Simulation summary

formula	symmetry	case	theory	result	expt.
Bi8SiF6	P422	-	HSE06 hybrid DFT	calculated minimum direct band gap 0.80 eV	-
KThP3O10	P212121, orthorhombic	-	HSE06 hybrid DFT	calculated minimum direct band gap 7.23 eV; calculated SOC-corrected band gap 7.23 eV; calculated E_g^dir (with SOC) 7.23 eV	-
KBaBr3	R-3, rhombohedral	-	HSE06 hybrid DFT	calculated minimum direct band gap 5.72 eV	-
Eu3ZnNb2O9	P-3m1, trigonal	-	HSE06 hybrid DFT	calculated minimum direct band gap 1.60 eV	-
Li2PbThSe4	P2/m, monoclinic	-	HSE06 hybrid DFT	calculated minimum direct band gap 2.05 eV; calculated SOC-corrected band gap 1.71 eV; calculated E_g^dir (with SOC) 2.02 eV	-
GaTaF6	Fm-3m, cubic	-	r2SCAN meta-GGA	calculated minimum direct band gap 4.53 eV; calculated SOC-corrected band gap 4.41 eV	-
Sn(SeO3)2	R3, rhombohedral	-	HSE06 hybrid DFT	calculated minimum direct band gap 4.70 eV; calculated SOC-corrected band gap 4.57 eV; calculated E_g^dir (with SOC) 4.65 eV	-
MgHg2Te2S	Cmc21, orthorhombic	-	HSE06 hybrid DFT	calculated minimum direct band gap 1.20 eV; calculated SOC-corrected band gap 1.03 eV	-
RaBeSiS4	I-4, tetragonal	-	HSE06 hybrid DFT	calculated minimum direct band gap 4.01 eV	-
Ba3Cr2MoO9	P63/mmc	-	HSE06 hybrid DFT	calculated minimum direct band gap 2.58 eV	-
CsTeSe3	P21/c, monoclinic	-	HSE06 hybrid DFT	calculated minimum direct band gap 1.60 eV; calculated SOC-corrected band gap 1.25 eV	-
NiP4O11	P21/c, monoclinic	-	HSE06 hybrid DFT	calculated minimum direct band gap 6.16 eV	-
Ba2Tc3O8	Cmmm, orthorhombic	-	HSE06 hybrid DFT	calculated minimum direct band gap 2.14 eV; ρ_calc 7.10 g cm⁻³; ΔE vs. competing phases 66 meV per atom	-
CaAl2Si2O7(OH)2·H2O	Cmcm	-	revPBE+D3	calculated minimum direct band gap 5.43 eV	-
In2NpBr8	C2/m, monoclinic	-	r2SCAN+rVV10	calculated minimum direct band gap 1.40 eV; calculated SOC-corrected band gap 1.38 eV	-
Rb3Y(AsO4)2	P-3m1, trigonal	-	r2SCAN meta-GGA	calculated minimum direct band gap 4.79 eV	-
CeNb2VO8	Cmmm, orthorhombic	-	HSE06 hybrid DFT	calculated minimum direct band gap 0.35 eV	-
Sr3BiGaO6	P21/c, monoclinic	-	HSE06 hybrid DFT	calculated minimum direct band gap 3.79 eV; calculated SOC-corrected band gap 3.25 eV; calculated E_g^dir (with SOC) 3.55 eV	-
Ca4BiO(PO4)3	P21/m, monoclinic	-	r2SCAN meta-GGA	calculated minimum direct band gap 4.62 eV; calculated SOC-corrected band gap 3.91 eV	-
Tl3AsSe3	R3m, rhombohedral	geometry: r2SCAN-rVV10	evGW0	calculated minimum direct band gap 1.41 eV	band gap = 1.3 eV
Ag3CuS2	R-3m, rhombohedral	-	HSE06 hybrid DFT	calculated minimum direct band gap 2.52 eV; calculated SOC-corrected band gap 2.47 eV	Ag3CuS2 (I41/amd): optical gap = 1.05 eV (at room temperature, by diffuse reflectance, on a powder); Ag3CuS2 (jalpaite, I41/amd): optical gap = 1.05 eV (optical reflectance)
Li2SiP2	Fdd2	-	r2SCAN meta-GGA	calculated minimum direct band gap 2.15 eV	-
NiNp3O10	P-1	-	r2SCAN+U	calculated minimum direct band gap 1.72 eV; calculated SOC-corrected band gap 1.37 eV	-
RhPBr2	C2/m, monoclinic	-	HSE06+D3	calculated minimum direct band gap 0.97 eV; ρ_calc 5.43 g cm⁻³; ΔE vs. competing phases 275 meV per atom	-